First-principles data

| Crystal | Symmetry | Theory | Result | observed |
|---|---|---|---|---|
| C12H14Br2CdN2 | P21/c | r²SCAN+rVV10 | principal EFG component Vzz at the N site -7.05 ×10²¹ V/m²; η of the EFG at N 0.25; magnitude of the N quadrupole coupling constant 3.48 MHz; highest ν_NQR(N) 2.83 MHz; principal EFG component Vzz at the Cd site -6.51 ×10²¹ V/m²; η of the EFG at Cd 0.32 | - |
| molybdenite (MoS2) | P6_3/mmc | r²SCAN+rVV10 | principal EFG component Vzz at the Mo site -7.82 ×10²¹ V/m²; η of the EFG at Mo 0.00; magnitude of the Mo quadrupole coupling constant 4.16 MHz; highest ν_NQR(Mo) 1.25 MHz; principal EFG component Vzz at the S site -5.50 ×10²¹ V/m²; η of the EFG at S 0.00 | field gradient asymmetry = 0.01 (for Mo, by magic-angle-spinning NMR, on a powder), quadrupole coupling = 3.61 MHz (for Mo, for ⁹⁵Mo, by magic-angle-spinning NMR, on a powder) |
| Mg6AgIn3 | P21/m | DFT-r2SCAN | principal EFG component Vzz at the Ag site 1.30 ×10²¹ V/m²; η of the EFG at Ag 0.94 | - |
| Sc2Mg2C | R-3m | DFT-r2SCAN | principal EFG component Vzz at the Sc site 1.41 ×10²¹ V/m²; η of the EFG at Sc 0.00; magnitude of the Sc quadrupole coupling constant 7.49 MHz; highest ν_NQR(Sc) 1.61 MHz; principal EFG component Vzz at the Mg site -0.85 ×10²¹ V/m²; η of the EFG at Mg 0.00 | - |